Computed values

Task: estimate the LDA result for Ta2Rh2In in I4/mmm.
Answer: formation energy -0.4 eV/atom

Task: estimate the r2SCAN+rVV10 result for CsY₃Hf₂Zr₂N₈ in R3̄m.
Answer: formation energy -1.9 eV/atom

Q: What does r2SCAN+U give for ZrV₂O₅ in Cmcm?
A: The formation energy is -3.0 eV/atom.

Task: estimate the r2SCAN result for MgTa₄Se₈ in P6₃/mmc.
Answer: formation energy -1.0 eV/atom

Q: What does r2SCAN give for PdSi₄ in Ccce?
A: The formation energy is 0.1 eV/atom.

Q: What does r2SCAN give for Ti₃GeO in Cmcm?
A: The formation energy is -1.5 eV/atom.

Task: estimate the r2SCAN result for KBaMgGaS₄ in I4̄.
Answer: formation energy -1.6 eV/atom

Q: What does r2SCAN+rVV10 give for CsY₃Zr₅N₉ in P6₃mc?
A: The formation energy is -1.9 eV/atom.

Q: What does r2SCAN+rVV10 give for PtTiS₄ in P2/m?
A: The formation energy is -0.9 eV/atom.

Task: estimate the r2SCAN result for In₂Al₂NAs₃ in Pmm2.
Answer: formation energy -0.5 eV/atom

Task: estimate the r2SCAN result for orthorhombic Cs₂SO₄.
Answer: formation energy -2.0 eV/atom
As measured, it has a formation enthalpy of -1443 kJ/mol (orthorhombic).

Q: What does HSE06 give for Na₂CdSnS₄ in C2?
A: The formation energy is -0.9 eV/atom.

Task: estimate the r2SCAN+D4 result for Ag₇AsS₆ in P2₁3.
Answer: formation energy -0.2 eV/atom
As measured, Ag7AsS6 (P213) has a formation enthalpy of -201 kJ/mol, or -0.149 eV per atom (by electromotive force measurements).

Q: What does MS2 give for Hf2Si3C2Ge3 in R3m (remark: doubtful: it includes the strain energy of another functional's geometry)?
A: The formation energy is 0.3 eV/atom.

Task: estimate the r2SCAN+rVV10 result for Cs2NpO2Br4 in C2/m.
Answer: formation energy -2.2 eV/atom

Q: What does r2SCAN+rVV10 give for CaAg₂(CO₃)₂ in P3̄?
A: The formation energy is -1.5 eV/atom.

Q: What does rSCAN give for Ca₂CuB in R3m?
A: The formation energy is 0.0 eV/atom.

Task: estimate the PBEsol result for TaPt₂Al₃ in P4/mmm.
Answer: formation energy -0.7 eV/atom

Q: What does rev-vdW-DF2 give for Tl₃PS₄ in Pnma?
A: The formation energy is -0.4 eV/atom.

Q: What does r2SCAN+rVV10 give for ZrSnSe₂Te₂ in P2/m?
A: The formation energy is -0.8 eV/atom.

Q: What does LDA give for Ni3In2 in P-3m1?
A: The formation energy is 0.0 eV/atom.

Q: What does r2SCAN+rVV10 give for Ba₃Tl₄Sb₄ in Immm?
A: The formation energy is -0.7 eV/atom.

Q: What does r2SCAN give for Li7Fe4Co4As8 in Pmm2?
A: The formation energy is -0.4 eV/atom.

Q: What does r2SCAN+rVV10 give for LiAlS₂ in P4̄m2?
A: The formation energy is -1.4 eV/atom.

Task: estimate the r2SCAN+U result for Mo2O5 in C2/c.
Answer: formation energy -1.9 eV/atom

Q: What does vdW-DF2 give for cubic BaF2 in Fm-3m?
A: The formation energy is -4.2 eV/atom.
Experiment gives BaF2 (Fm-3m) a formation enthalpy of -1207.1 kJ/mol, or -4.1703 eV/atom (298 K).

Task: estimate the SevenNet-0 (machine-learned potential) result for Na2CdOTe in P4/mmm.
Answer: formation energy -1.0 eV/atom

Task: estimate the revPBE+D3 result for half-Heusler YPtSb.
Answer: formation energy -1.2 eV/atom

Task: estimate the r2SCAN result for Ba₆IrPt₂ in R3̄.
Answer: formation energy -0.5 eV/atom

Task: estimate the r2SCAN+rVV10 result for C₁₄H₁₃NO₄ in Pc.
Answer: formation energy -0.3 eV/atom

Task: estimate the r2SCAN result for LaO2 in C2/m.
Answer: formation energy -3.1 eV/atom

Task: estimate the r2SCAN+rVV10 result for Hg2RhV2S6 in C2/m.
Answer: formation energy -0.7 eV/atom